DFT results

With r²SCAN+U, we obtain for Ca2NiTeO6 in P21/c, monoclinic (at 300 K) a grain-interior phonon thermal conductivity parallel to a at 100 nm grain size of 4.1 W/(m K), a lattice thermal conductivity along the b axis within a single 100 nm grain of 3.9 W/(m K) and a lattice contribution to the thermal conductivity along c within one grain of size 100 nm of 4.2 W/(m K).
With r²SCAN+U, we obtain for BiMnO(AsO4) in P-1 a maximum phonon wavenumber of 862 cm-1, a highest LO phonon frequency at Γ of 862 cm-1, a mean phonon frequency of 347 cm-1, an equivalent Debye temperature for the first phonon frequency moment of 665 K, a widest gap in the phonon density of states of 166 cm-1 and a vibrational zero-point energy of 64.5 meV/atom.
With DFT-PBEsol, we obtain for intermetallic UPtGa in P-62m, hexagonal a formation enthalpy of -0.54 eV per atom.
With DFT (r2SCAN), we obtain for Ba2TiO3(TeO3) in R3, rhombohedral a ∂E_g/∂p of -114 meV/GPa, a computed derivative of the band gap with respect to ln V of 7.29 eV, a computed dE_g^dir/d ln V of 8.38 eV and a hydrostatic bulk modulus of 64.2 GPa.
With r²SCAN+rVV10, we obtain for C14H16MnN2O6 in P21/c, monoclinic a Curie–Weiss θ of -0.32 K.
Calculations on CaCrAmO4 (calcium chromium americium oxide) in P-1, triclinic with hybrid DFT (HSE06) yield a computed E_g of 3.01 eV.
With r²SCAN + spin-orbit coupling, we obtain for intermetallic Cr2NiPt5 in Pbam, orthorhombic a m_L(Cr) with spins along the c direction of 0.104 Bohr magnetons, a m_L(Ni) with spins along the c direction of 0.014 Bohr magnetons, a Cr orbital moment for magnetization along the a axis of 0.106 Bohr magnetons and a Ni orbital moment for magnetization along the a axis of 0.016 Bohr magnetons.
Calculations on DyCuS2 in Pnma (at 300 K) with DFT (r2SCAN) yield a frequency ω at which the normalized cumulative κ_L of 100 nm grains reaches 50% of 44 cm-1 and a frequency ω at which the normalized cumulative κ_L of 100 nm grains reaches 90% of 123 cm-1.
Calculations on SrSO4 in P6422, hexagonal with DFT (r2SCAN) yield an absolute value of the nuclear quadrupole coupling constant of sulfur of 0.199 MHz, a frequency of the uppermost S NQR line of 0.100 MHz, an EFG V_zz (O) of 13.3 ×10²¹ V/m², a η_Q(O) of 0.06, an absolute value of the nuclear quadrupole coupling constant of oxygen of 8.25 MHz and a frequency of the uppermost O NQR line of 2.47 MHz. In experiments on SrSO4 (Pnma), the quadrupole coupling is 1.31 MHz (for S, for ³³S, by solid-state NMR).
With r²SCAN+U, we obtain for NiFeV4O12 (nickel iron vanadium oxide) in C2, monoclinic a convex hull distance ΔE_hull of 16 meV/atom and a mass density of 3.52 g/cm^3.
With DFT (r2SCAN), we obtain for sodalite-type Mg4P6N12S (at 600 K) a κ_L (isotopically pure) of 18 W/(m K), a volumetric heat capacity at constant volume of 2.80 MJ/(m³ K), a heat-capacity-weighted relative anharmonic linewidth (% of phonon frequency) of 1.3 and a third- to second-order force ratio F_3/F_2 in percent at classical thermal displacements of 16.
Calculations on C7H4Ag2O6S in P-1, triclinic with r²SCAN+rVV10 yield a ratio of bulk to shear moduli (K/G) of 3.69, a longitudinal wave velocity of 3.86 km/s, a transverse sound velocity of 1.72 km/s, an average sound speed v_avg of 1.95 km/s, a Debye temperature T_D of 261 K and a theoretical minimum κ_L of 0.83 W/(m K).
With DFT (r2SCAN), we obtain for LaCuGe3 in P2/m an intraband plasma frequency of 2.92 eV, a v_F,rms of 5.53 ×10⁵ m/s, a ρ_0λ product of 34.1 ×10⁻¹⁶ Ω m², a lowest plasma frequency ω_p of 1.97 eV, a maximum plasma frequency of 3.39 eV and a ρ × λ (best axis) of 27.6 ×10⁻¹⁶ Ω m².
Calculations on Sc9Sn3N2 (scandium tin nitride) in P-3m1, trigonal with DFT (r2SCAN) yield a net μ_spin (SOC) of 4.01 μB per formula unit.
With DFT (r2SCAN), we obtain for the (101) surface of Ca2Al(SO4)2ClF2·4H2O in I4/m (ending in half a plane of Cl over H, from the bulk band edges) a valence band maximum below the vacuum level of 7.79 eV.
With r²SCAN+U, we obtain for Mn(PO4)F in P-1, triclinic a formation enthalpy of -2.24 eV per atom.
Calculations on KCmSiSe4 in P21, monoclinic with r²SCAN+rVV10 yield a convex hull distance ΔE_hull of 0.0 meV/atom, a crystal binding energy relative to isolated atoms of 4.34 eV per atom, a mass density of 5.36 g/cm^3, a M_tot of 0.00 μB per formula unit and a formation energy with SOC of -1.372 eV per atom.
With r²SCAN+U, we obtain for KNaCuP2O7 in P21/c, monoclinic a computed E_g of 2.65 eV.
With hybrid DFT (HSE06), we obtain for Fr2AgBr5 (francium silver bromide) in I4mm, tetragonal a computed E_g of 0.94 eV.
Calculations on ZnGa2GeN4 in I-4, tetragonal (temperature: 300) with DFT (r2SCAN) yield a κ_L along the highest-κ direction at 300 K (r2SCAN, BTE) of 87.93 W/(m K), a directionally averaged lattice thermal conductivity κ_l at 300 K for a monoisotopic composition (Peierls–Boltzmann equation, r2SCAN) of 97.92 W/(m K), a four-phonon contribution to the total scattering rate of heat-carrying phonons at 300 K (BTE, r2SCAN) of 3.3 %, a phonon mean-free-path at a normalised accumulated thermal conductivity of 0.5 at 300 K (Peierls–Boltzmann equation, r²SCAN) of 372.1 nm, a lattice contribution to the thermal conductivity along a at 300 K (Boltzmann transport, r2SCAN functional) of 87.93 W/(m K) and a lattice thermal cond. κ_latt ∥ b (T = 300 K, r2SCAN, Boltzmann eq.) of 87.93 W/(m K).
Calculations on a N_O center in monoclinic ZrO2 (site 4e at 0.43 0.17 0.66, in the growth that favours it most) with r²SCAN with HSE06 band edges (remark: further charges may be stable) yield a formation energy with the Fermi level at midgap of 1.68 eV.
With r²SCAN+rVV10, we obtain for a (110) slab of CsGaTe2 (cesium gallium telluride) in C2/c, monoclinic (terminated by GaTe2 over CsTe, from the bulk band edges) a CBM depth below vacuum of 2.89 eV.
Calculations on intermetallic NbNi2Zn2 in Cmmm, orthorhombic with DFT (r2SCAN) yield a resistivity–mean free path product along the worst axis of 12.7 ×10⁻¹⁶ Ω m².
With r²SCAN+rVV10, we obtain for P21/c Pd7Se2 (001)/P63mc ZnO (11-20) a shortest nearest-neighbor distance across the interface of 2.08 Å and an interface dipole barrier of -0.260 eV.